SrGa4O7 [Pmn21] was studied in r²SCAN, where its mean atomic volume equals 14.1 Å^3/atom. Measurements on SrGa4O7 (C2/c) find a volume of 14.11 Å³/atom (diffraction). Within r²SCAN, Sc₃ZrO [P4/mmm] is found to have a worst-axis ρ_0λ of 20.2 ×10⁻¹⁶ Ω m². Within PET-OMat-S (machine-learned potential), Ga₄Al₃In₃P₄Sb₆ [Cm] (P = 1.5 GPa) is found to have a mean atomic volume of 27.1 Å^3/atom. Within r2SCAN+rVV10, gadolinium polonide [P6̄m2] (remark: Two compounds that might be among its lowest competing phases, Gd8Po3 (structure by analogy, space group C2/m, with 44 atoms in its primitive cell) and Gd2Po (structure by analogy, space group Pnma, with 36 atoms in its primitive cell), went uncalculated, so the energy above the hull may be too low) is found to have an energy above the ground-state hull of 0.0 meV/atom.